{"formula": "Ta₂Co₃Cu", "sg": "R3̄m, #166", "case": "+4.5% shear, axes [0001] and [11̄00]", "xc": "DFT-PBEsol", "DOS within ~0.2 eV of EF [states/eV per atom]": 1.050, "E(ε) − E(0) [meV per atom]": 8.223, "shear stress component [GPa]": 4.817}
{"formula": "TaMo₅", "sg": "P3̄m1, #164", "xc": "DFT-HSE06", "DOS within ~0.2 eV of EF [states/eV per atom]": 0.461}
{"formula": "Ag₂Sn", "case": "(100)-cut slab, t ≈ 7 Å, outermost Sn atoms replaced with Zr", "xc": "N12", "remark": "doubtful", "DOS within ~0.2 eV of EF [states/eV per atom]": 0.764}
{"formula": "CdI2-type zirconium ditelluride", "case": "uniaxial strain ε = +2% along [112̄0]", "xc": "DFT (LDA)", "DOS within ~0.2 eV of EF [states/eV per atom]": 0.336, "mean carrier speed at the Fermi energy [10⁵ m/s]": 5.440, "E(ε) − E(0) [meV per atom]": 2.214, "uniaxial stress (tension positive) [GPa]": 1.412}
{"formula": "ZnSiAs₂ (zinc silicon arsenide)", "sg": "I4̄2d, #122", "case": "constrained to the SnSiAs₂ lattice", "xc": "DFT-r2SCAN", "DOS within ~0.2 eV of EF [states/eV per atom]": 0.158}
{"formula": "In", "sg": "I4/mmm", "xc": "r2SCAN+SOC", "DOS within ~0.2 eV of EF [states/eV per atom]": 0.394, "mean carrier speed at the Fermi energy [10⁵ m/s]": 16.65, "direction-averaged Drude plasma frequency [eV]": 10.54, "Drude plasma frequency for light polarized in the basal plane [eV]": 10.48, "c-axis unscreened plasma energy [eV]": 10.65, "product of resistivity and electron mean free path, averaged over directions [10⁻¹⁶ Ω m²]": 7.553, "measured": "plasma energy 10.9 eV (unrestricted Drude plus two-Lorentz fit)"}
{"formula": "Sc2HfB6", "sg": "P6/mmm", "case": "(10-10) surface, 4.7 Å film", "xc": "HSE12", "DOS within ~0.2 eV of EF [states/eV per atom]": 0.176}
{"formula": "PdTe (palladium monotelluride)", "sg": "Fm3̄m, #225", "case": "(001) in-plane biaxial strain of +0.5%", "xc": "DFT-PBEsol", "DOS within ~0.2 eV of EF [states/eV per atom]": 0.615, "mean carrier speed at the Fermi energy [10⁵ m/s]": 9.460, "E(ε) − E(0) [meV per atom]": 0.801, "⟨σ∥⟩ (tension positive) [GPa]": 1.231}
{"formula": "AgCuNiSn", "sg": "Pmmm, #47", "xc": "DFT-PBEsol", "DOS within ~0.2 eV of EF [states/eV per atom]": 0.441, "mean carrier speed at the Fermi energy [10⁵ m/s]": 6.816}
{"formula": "Au3Cu4Si", "sg": "P4/mmm", "case": "at 3 GPa", "xc": "DFT-PBEsol", "DOS within ~0.2 eV of EF [states/eV per atom]": 0.297}
{"formula": "Au₂In₂SnSb", "sg": "R3m, #160", "xc": "DFT-HSE06", "DOS within ~0.2 eV of EF [states/eV per atom]": 0.315}
{"formula": "CaInSeS", "sg": "R3m", "xc": "DFT-r2SCAN", "DOS within ~0.2 eV of EF [states/eV per atom]": 0.726, "mean carrier speed at the Fermi energy [10⁵ m/s]": 2.266}
{"formula": "HfV₂C₂", "sg": "R3̄m, #166", "xc": "DFT-r2SCAN", "DOS within ~0.2 eV of EF [states/eV per atom]": 0.381}
{"formula": "ordered Zr₀.₅Ti₁.₅N", "sg": "Amm2, #38", "xc": "HISS", "DOS within ~0.2 eV of EF [states/eV per atom]": 0.339}
{"formula": "HfPtZnCu", "sg": "I-4m2", "xc": "MVS", "DOS within ~0.2 eV of EF [states/eV per atom]": 0.429, "mean carrier speed at the Fermi energy [10⁵ m/s]": 4.823}
{"formula": "LaPd", "sg": "Pnma, #62", "xc": "BEEF-vdW", "DOS within ~0.2 eV of EF [states/eV per atom]": 0.777}
{"formula": "1T-hafnium ditelluride", "sg": "P3̄m1, #164", "case": "pressurized to 1.5 GPa", "xc": "rVV10", "DOS within ~0.2 eV of EF [states/eV per atom]": 0.287, "mean carrier speed at the Fermi energy [10⁵ m/s]": 4.318}
{"formula": "Ni₂B (dinickel boride)", "sg": "I4/mcm, #140", "case": "+6.75% shear, axes [001] and [100]", "xc": "DFT-PBEsol", "DOS within ~0.2 eV of EF [states/eV per atom]": 0.608, "E(ε) − E(0) [meV per atom]": 12.02, "shear stress component [GPa]": 6.777}
{"formula": "ScZrNi₂", "sg": "Fm3̄m, #225", "case": "constrained to the ScZrRu₂ lattice", "xc": "AM05", "DOS within ~0.2 eV of EF [states/eV per atom]": 0.907, "mean carrier speed at the Fermi energy [10⁵ m/s]": 3.808, "max. atomic spin moment ms [Bohr magnetons]": 0.001}
{"formula": "FeSn2", "sg": "I4/mcm", "case": "+1.5% shear strain between [100] and [001]", "xc": "DFT-r2SCAN", "DOS within ~0.2 eV of EF [states/eV per atom]": 0.429, "spin polarization P close to the Fermi level [%]": -4.60, "max. atomic spin moment ms [Bohr magnetons]": 2.131, "measured": "unstrained FeSn2 (I4/mcm): ordered moment 1.7 μB (for Fe, 5 K, magnetic structure in MAGNDATA)"}
{"formula": "BaRh₂In", "sg": "R3̄m, #166", "xc": "MS-PBEl", "DOS within ~0.2 eV of EF [states/eV per atom]": 0.738, "mean carrier speed at the Fermi energy [10⁵ m/s]": 3.683}
{"formula": "NbVMn2", "sg": "Fm-3m", "case": "on the lattice of NbVMo2", "xc": "DFT (LDA)", "remark": "doubtful", "DOS within ~0.2 eV of EF [states/eV per atom]": 0.465, "mean carrier speed at the Fermi energy [10⁵ m/s]": 2.976, "max. atomic spin moment ms [Bohr magnetons]": 0.000}
{"formula": "ordered HfIn₀.₈Al₀.₂", "sg": "P4/mmm, #123", "xc": "DFT-r2SCAN", "DOS within ~0.2 eV of EF [states/eV per atom]": 0.607}
{"formula": "Ti₄C₂AsSe", "sg": "P6̄m2, #187", "xc": "DFT-r2SCAN", "DOS within ~0.2 eV of EF [states/eV per atom]": 0.417}
{"formula": "Fe₄Al₃", "sg": "I4/mmm, #139", "xc": "DFT-HSE06", "DOS within ~0.2 eV of EF [states/eV per atom]": 0.263, "spin polarization P close to the Fermi level [%]": -18.72, "max. atomic spin moment ms [Bohr magnetons]": 3.004}
{"formula": "Mn₂FeSi", "sg": "F4̄3m, #216", "xc": "r2SCAN+rVV10", "remark": "not the ground state", "DOS within ~0.2 eV of EF [states/eV per atom]": 0.507, "mean carrier speed at the Fermi energy [10⁵ m/s]": 3.846, "spin polarization P close to the Fermi level [%]": 23.40, "max. atomic spin moment ms [Bohr magnetons]": 3.299}
{"formula": "PdNi2Zn3", "case": "(110) film, about 8 Å thick, with Mn for the outermost Ni", "xc": "DFT (LDA)", "remark": "doubtful", "DOS within ~0.2 eV of EF [states/eV per atom]": 0.694}
{"formula": "HfFeRhIn", "sg": "F4̄3m, #216", "case": "constrained to the HfFeRhAl lattice", "xc": "DFT (LDA)", "DOS within ~0.2 eV of EF [states/eV per atom]": 0.163, "mean carrier speed at the Fermi energy [10⁵ m/s]": 3.338, "max. atomic spin moment ms [Bohr magnetons]": 0.000}
{"formula": "Ti₃Pt₄", "sg": "I4/mmm, #139", "xc": "DFT-r2SCAN", "DOS within ~0.2 eV of EF [states/eV per atom]": 0.705}
{"formula": "MgZrRuRh", "sg": "P4mm, #99", "xc": "DFT-r2SCAN", "DOS within ~0.2 eV of EF [states/eV per atom]": 0.404, "mean carrier speed at the Fermi energy [10⁵ m/s]": 5.695, "direction-averaged Drude plasma frequency [eV]": 4.979, "Drude plasma frequency for light polarized in the basal plane [eV]": 4.836, "c-axis unscreened plasma energy [eV]": 5.252, "product of resistivity and electron mean free path, averaged over directions [10⁻¹⁶ Ω m²]": 12.80}
{"formula": "Ir₈Rh₂Co", "sg": "C2/m, #12", "case": "(001) face, 11.6 Å thick layer", "xc": "r2SCAN-L", "remark": "doubtful: the run may have ended in a false, metastable or unconverged electronic or spin state", "DOS within ~0.2 eV of EF [states/eV per atom]": 1.373, "spin polarization P close to the Fermi level [%]": 0.82, "max. atomic spin moment ms [Bohr magnetons]": 0.247}
{"formula": "Au3Sn2Sb", "sg": "C2/c", "case": "(010) surface, 8.5 Å film", "xc": "DFT-r2SCAN", "DOS within ~0.2 eV of EF [states/eV per atom]": 0.443}